Compound	Symmetry	System	Theory	Result	measured
CdZnSe$_2$	P3m1	-	DFT (PBEsol)	shear modulus (Hill average) 19.63 GPa; Young's modulus (Hill average) 52.77 GPa; elastic constant C11 80.94 GPa; elastic constant C12 44.24 GPa; elastic constant C13 38.72 GPa	-
PtAu	P4/mmm	-	DFT (PBEsol)	shear modulus (Hill average) 41.31 GPa; Young's modulus (Hill average) 116.9 GPa; highest zone-centre vibration of the computed cell 175.9 cm⁻¹; energy of mixing from Pt and Au in the Fm-3m structure 83.70 meV/atom; Poisson's ratio (Hill average) 0.414; longitudinal speed of sound in a polycrystal 3.722 km/s	-
PdAuCu$_6$	Fm$\bar{3}$m	-	EAM (force field)	shear modulus (Hill average) 27.17 GPa; Young's modulus (Hill average) 75.43 GPa; highest zone-centre vibration of the computed cell 242.9 cm⁻¹; Poisson's ratio (Hill average) 0.388; longitudinal speed of sound in a polycrystal 3.677 km/s; transverse speed of sound in a polycrystal 1.571 km/s	-
zinc-blende CdS	F-43m	+0.75% biaxial strain in the (110) plane	DFT (PBEsol)	shear modulus (Hill average) 17.83 GPa; Young's modulus (Hill average) 48.65 GPa; energy relative to the unstrained cell 0.666 meV/atom; mean in-plane stress, positive in tension 0.654 GPa; Poisson's ratio (Hill average) 0.364	unstrained CdS (P63mc): shear modulus = 15 GPa, Young's modulus = 45 GPa, Poisson's ratio = 0.364 (isotropic average of measured elastic constants)
Mg2Si	Fm-3m	-1.5% uniaxial strain along [110]	DFT (PBEsol)	shear modulus (Hill average) 45.07 GPa; Young's modulus (Hill average) 107.6 GPa; energy relative to the unstrained cell 1.814 meV/atom; uniaxial stress, positive in tension -1.684 GPa; Poisson's ratio (Hill average) 0.194; longitudinal speed of sound in a polycrystal 7.632 km/s	unstrained Mg2Si (Fm-3m): shear modulus = 47.6 GPa (Voigt average from measured stiffnesses), Poisson's ratio = 0.18; unstrained Mg2Si (antifluorite, Fm-3m): Young's modulus = 120 GPa
Si$_2$GeSn	P$\bar{4}$m2	-0.5% biaxial strain parallel to (001)	DFT (PBEsol)	shear modulus (Hill average) 45.89 GPa; Young's modulus (Hill average) 113.4 GPa; elastic constant C11 139.9 GPa; elastic constant C12 24.98 GPa; elastic constant C13 48.74 GPa; elastic constant C33 119.9 GPa	-
Pd2CuSb	P3m1	-	PET-OMat-S (machine-learned potential)	shear modulus (Hill average) 23.02 GPa; Young's modulus (Hill average) 64.10 GPa; elastic constant C11 104.4 GPa; elastic constant C12 84.81 GPa; elastic constant C13 95.98 GPa; elastic constant C33 176.3 GPa	-
δ′-LiAl$_3$	Pm$\bar{3}$m	-	PET-OMat-S (machine-learned potential)	shear modulus (Hill average) 31.34 GPa; Young's modulus (Hill average) 79.47 GPa; elastic constant C11 99.45 GPa; elastic constant C12 35.80 GPa; elastic constant C44 31.03 GPa; Poisson's ratio (Hill average) 0.268	-